First-principles data

BaNiF4 [Cmc21] was studied in PBE0, where its volume equals 14.8 Å³ per atom. In experiments on it, the volume is 14.59 Å³/atom (296 K, diffraction).
YAu8In2 [C2/m] was studied in r2SCAN meta-GGA, where its volume equals 19.5 Å³ per atom.